First-principles data

DFT (r2SCAN) predicts that Li2GeF6 [P-31m] has a static ε_r of 6.8.
DFT (r2SCAN) gives MgBaS2O8 [R-3] a static ε_r of 7.4.
DFT (r2SCAN) predicts that BiCsO2 [C2/c] has a static ε_r of 11.7.
DFT-PBEsol gives TaCu3S2Te2 [Cmm2] (uniaxially strained by +3% along [010]) a static ε_r of 8.5.
r²SCAN and HSE06 gives MnCaSrS3 [Cmcm] a static ε_r of 10.6.
r²SCAN+U, with HSE06's ε∞ gives Mg2Nb2VO8 [C2/c] a static ε_r of 14.6.
DFT (r2SCAN) gives Ba3Te2O9 [P6_3/mmc] a static ε_r of 15.9.
DFT (r2SCAN) predicts that V3BiSr2O11 [P-1] has a static ε_r of 17.1.
r²SCAN and r²SCAN+rVV10 predicts that KSb2 [C2/m] has a static ε_r of 18.3.
hybrid DFT (HSE06) predicts that PbTiO3 [R3m] has a static ε_r of 188.0. In experiments on PbTiO3 (P4mm), the static permittivity is 190 (298 K).
DFT (r2SCAN) gives Bi6HfO16P2 [C2] a static ε_r of 34.7.
DFT-PBEsol gives ordered BeSe0.75S0.25 [Amm2] a static ε_r of 7.5.
DFT-PBEsol gives Zn2TlKF6 [Fm-3m] a static ε_r of 15.2.
DFT-PBEsol predicts that Mg4S2SeTe [P3m1] ((0001)-plane biaxial strain: -2%) (remark: doubtful) has a static ε_r of 7.4.
DFT-PBEsol gives Ga2CdSe4 [P-42m] (remark: doubtful) a static ε_r of 11.2. As measured, Ga2CdSe4 (I-4) has a static permittivity of 8.2 (along c).
DFT-PBEsol predicts that PdCs2Te2 [Pbam] has a static ε_r of 11.4.
DFT-PBEsol predicts that NbAlCa2O6 [Fm-3m] has a static ε_r of 258.3. Experiment gives CaAl0.5Nb0.5O3 (alloy, perovskite) a static permittivity of 23.
r²SCAN and r²SCAN+rVV10 gives CrCu2S4 [P-42m] a static ε_r of 8.5.
DFT-PBEsol predicts that Mg2Be2Se3S [Cm] has a static ε_r of 8.1.
DFT (r2SCAN) gives SnCuYS3 [P2_1/m] a static ε_r of 20.7.
HSE06+D3 predicts that scheelite WCaO4 has a static ε_r of 10.3. In experiments on WCaO4 (I41/a), the static permittivity is 10.7 (powder, microwave permittivity measurement).
PBEsol+U predicts that NiVP2O8 [P2_1/m] has a static ε_r of 9.9.
PBEsol+D3(BJ)-ATM predicts that AlNaAsH [P6_3mc] (P = 3 GPa) has a static ε_r of 9.9.
DFT (r2SCAN) gives Zn3Zr2TiN6 [P31m] a static ε_r of 55.9.
r²SCAN and r²SCAN+rVV10 predicts that CsSbS2 [P2_1/c] has a static ε_r of 16.6.
RPBE gives CoRbF3 [Pm-3m] a static ε_r of 10.2. Experimentally, CoRbF3 (Pm-3m) has a static permittivity of 6.14 (capacitance at 100 kHz).
r²SCAN+U, with HSE06's ε∞ gives Nb6Mn3O11 [P-3m1] a static ε_r of 14.0.
DFT-PBEsol predicts that Mg2ScAl3O8 [Cm] has a static ε_r of 18.3.
DFT (r2SCAN) predicts that cubic InP [F-43m] has a static ε_r of 12.7. As measured, it has a static permittivity of 12.61 (298 K, infrared).
r²SCAN+rVV10 gives CdRaSiS4 [Ama2] a static ε_r of 8.4.
hybrid DFT (HSE06) gives SrZn2TiTaN5 [Cc] a static ε_r of 11.5.
DFT (r2SCAN) predicts that Ti3GeO8 [C222] has a static ε_r of 27.7.